Computed values

| crystal | space group | case | method | remark | result | measured |
|---|---|---|---|---|---|---|
| NbAl5 | R32 | - | HSEsol | - | lowest optical phonon at the zone centre (negative if imaginary) 159.1 cm⁻¹ | - |
| Ba2AgP | R3m | - | DFT-PBEsol | - | bulk modulus 24 GPa | - |
| Mg2Ru2Ga | P4/mbm | - | DFT (r2SCAN) | - | reflectance (450 nm) 44 %; reflectance (550 nm) 57 %; reflectance (633 nm) 61 %; reflectance (650 nm) 62 % | - |
| CsKGa2Br8 | R-3 | - | r²SCAN+rVV10 | - | electrons per atom (filled shells, Cs 5p) 6.0; band centre from the valence band top (filled shells, Cs 5p) -6.21 eV; electrons per atom (filled shells, K 3p) 6.0; band centre from the valence band top (filled shells, K 3p) -11.75 eV; electrons per atom (filled shells, Ga 4s) 0.9; band centre from the valence band top (filled shells, Ga 4s) -6.75 eV | - |
| CaO2 | C2/c | point defect H_i, μ_i fixed by the host's decomposition phases | r²SCAN with HSE06 band edges | - | formation energy with Fermi level at valence band top (charge +1) 0.78 eV; formation energy with Fermi level at valence band top (charge 0) 1.94 eV | - |
| HfNbO4 | I-4m2 | at 8 GPa | AM05 | - | density of states within about 0.2 eV of the Fermi level 0.698 states/eV per atom | - |
| NaPbBiBr6 | P-31c | - | r²SCAN+rVV10 | - | electrons per atom (filled shells, Br 4p) 5.4; band centre from the valence band top (filled shells, Br 4p) -1.57 eV | - |
| Be5Te3Se2 | I-4m2 | electrons | r²SCAN+SOC | - | Seebeck coefficient at 300 K (doping 1e+18 per cm³) -440 μV/K; Seebeck coefficient at 300 K (doping 1e+19 per cm³) -247 μV/K; Seebeck coefficient at 300 K (doping 1e+20 per cm³) -99 μV/K; Seebeck coefficient at 300 K (doping 1e+21 per cm³) -30 μV/K | - |
| V2PtSi2 | P4/mbm | - | DFT (r2SCAN) | - | states at the Fermi level per eV per atom of its element (V 3d) 0.31; states at the Fermi level per eV per atom of its element (Pt 5d) 0.026; states at the Fermi level per eV per atom of its element (Si 3p) 0.022 | - |
| Ba2Mg5In5 | Pmmm | - | DFT (r2SCAN) | - | unscreened plasma energy of free electrons 4.33 eV; least unscreened plasma energy over polarisations 3.97 eV; lowest plasmon 10.04 eV; plasmonic quality −ε1/ε2 at 633 nm 0.60; sunlight absorbed by an opaque piece 32 %; daylight through a 10 nm film 25 % | - |
| FeCo3 | P4/mmm | - | DFT (r2SCAN) | - | interband ε2 (3 eV) 15; interband ε2 (5 eV) 4.6 | - |
| rhombohedral Al2O3(01-12)/AlGaN2(010) [wurtzite (10-10)] | - | - | r²SCAN+rVV10 with HSE06 band edges | - | valence offset (film less substrate) -1.56 eV; conduction offset (film less substrate) 2.25 eV | - |
| Mn2O3F | Imma | - | r²SCAN+U | - | electron effective mass 0.61 m_e | - |
| Ag2HgI4 | I-42m | - | GW (G0W0@PBE) | - | calculated band gap 2.45 eV | Ag2HgI4 (I-4): band gap 2.45 eV (nanostructure, diffuse reflectance) |
| Li2SrGeS4 | I-42m | point defect Sr_Li, defect formation energy minimized over growth conditions | r²SCAN with HSE06 band edges | - | formation energy with Fermi level at valence band top (charge +1) -0.41 eV; formation energy with Fermi level at valence band top (charge -1) 5.64 eV | - |
| Nb2WSi2 | P4/mbm | - | DFT (r2SCAN) | - | density 9.26 g/cm³; energy above competing phases 27 meV/atom; cohesive energy 6.56 eV/atom; states at Fermi level 0.51 per eV per atom | - |
| Mn3Cr2Ti(PO4)6 | P1 | - | r²SCAN+U | - | elastic constant (C24) -5.7 GPa; elastic constant (C25) -15.5 GPa; elastic constant (C26) -12.0 GPa; elastic constant (C34) -8.9 GPa; elastic constant (C35) -15.0 GPa; elastic constant (C36) -7.5 GPa | - |
| ordered YMg0.5Zn1.5Ga2 | P-4m2 | - | DFT (r2SCAN) | - | shear modulus 49.0 GPa; Young's modulus 122 GPa; Poisson ratio 0.24; density 6.03 g/cm³; hydrostatic bulk modulus 79.4 GPa; universal anisotropy index 0.06 | - |
| RbHS | P21/m | - | DFT-PBEsol | without LO-TO splitting | highest zone-center phonon 2563 cm-1 | - |
| Co2NiSi2 | Pmma | - | r²SCAN+SOC | - | spin magnetisation 0.07 T | - |
| ordered Cs0.5Rb0.25K0.25F | P2/m | - | r²SCAN+SOC | - | valence spin splitting 0.00 meV; valence spin splitting coefficient α 0.00 eV Å; conduction spin splitting 0.00 meV; conduction spin splitting coefficient α 0.00 eV Å | - |
| Au(001) on PbF2(111) (fluorite structure) | - | - | r²SCAN+rVV10 with HSE06 band edges | - | electron barrier 2.84 eV | - |
| Cs2S | Fm-3m | - | DFT (r2SCAN) | - | bulk modulus 15 GPa | Cs2S (Pnma): bulk modulus 6.7 GPa |
| AgAlS2 | P3m1 | (0001) biaxial strain, ε = +3% | WC | - | energy relative to the unstrained cell 14.36 meV/atom; mean in-plane stress, positive in tension 4.052 GPa | - |
| Ca3MgPd4 | P4/mmm | - | DFT (r2SCAN) | - | bulk modulus 67 GPa | - |
| (11-26) ScRhW3O12 surface | R-3 | - | DFT (r2SCAN) | - | surface energy 0.69 J/m2 | - |
| MgScAlO4 | Imma | - | DFT (r2SCAN) | - | mean Bader basin volume (Mg) 4.5 Å³; mean Bader basin volume (Sc) 7.9 Å³; mean Bader basin volume (Al) 3.8 Å³; mean Bader basin volume (O) 14.3 Å³ | - |
| C15 ZrZn2 | Fd-3m | - | DFT (r2SCAN) | - | interband ε2 (3 eV) 12; interband ε2 (5 eV) 9.3 | - |
| Mn3Ga | P4mm | - | DFT (r2SCAN) | - | formation energy -0.12 eV/atom | - |
| BaVBiO6 | P312 | - | r²SCAN+D3(BJ) | doubtful | hole mass (harmonic mean over directions) 2.137 m_e | - |
| LaIrPtIn5 | Imm2 | - | DFT (r2SCAN) | - | elastic constant (C11) 131 GPa; elastic constant (C12) 73.2 GPa; elastic constant (C13) 52.0 GPa; elastic constant (C22) 149 GPa; elastic constant (C23) 81.7 GPa; elastic constant (C33) 133 GPa | - |
| Zr4NiPt | I422 | - | DFT (r2SCAN) | - | mean Bader charge (Zr) 0.85 e; mean Bader charge (Ni) -1.23 e; mean Bader charge (Pt) -2.16 e | - |